DFT results

We ran r2SCAN+U on NiMn2VO6 (P1) and found that its density is 5.22 g/cm³ and its energy above competing phases is 69 meV/atom. We ran GGA-PBEsol on YGa2 (P6/mmm) and found that its density is 6.253 g/cm³ and its lattice constant a is 4.162 Å. Experimentally, it has a = 4.2, c = 4.1 Å. When rock-salt CaSe (Fm-3m) (-1% biaxial strain in the (001) plane) is calculated with PET-MAD-S 1.6 (machine-learned potential), the mean lattice thermal conductivity at 300 K is 15.76 W/(m K), the lattice thermal conductivity across the c axis at 300 K is 16.60 W/(m K), the lattice thermal conductivity along the c axis at 300 K is 14.09 W/(m K) and the mean lattice thermal conductivity at 300 K with a single isotope of each element is 17.09 W/(m K). We ran GGA-PBE on FeSi-type OsSi (P213) (remark: without LO-TO splitting) and found that its highest zone-center phonon frequency is 467 cm⁻¹. We ran GGA-PBEsol on cubic Rb3Sb (Fm-3m) (remark: without LO-TO splitting) and found that its highest zone-center phonon frequency is 82 cm⁻¹. We ran r²SCAN on alpha-Zr (+1% biaxial strain in the (0001) plane) and found that its volume is 23.8 Å³ per atom. In experiments on unstrained Zr (P63/mmc), the volume is 23.28 Å³/atom (diffraction). We ran RPBE on rocksalt ZrN (at 2.5 GPa) and found that its volume is 12.2 Å³ per atom. When ZrN (Fm-3m) at ambient pressure is measured, the volume is 11.99 Å³/atom (diffraction). When D022 TiAl3 is calculated with r²SCAN, the volume is 15.6 Å³ per atom.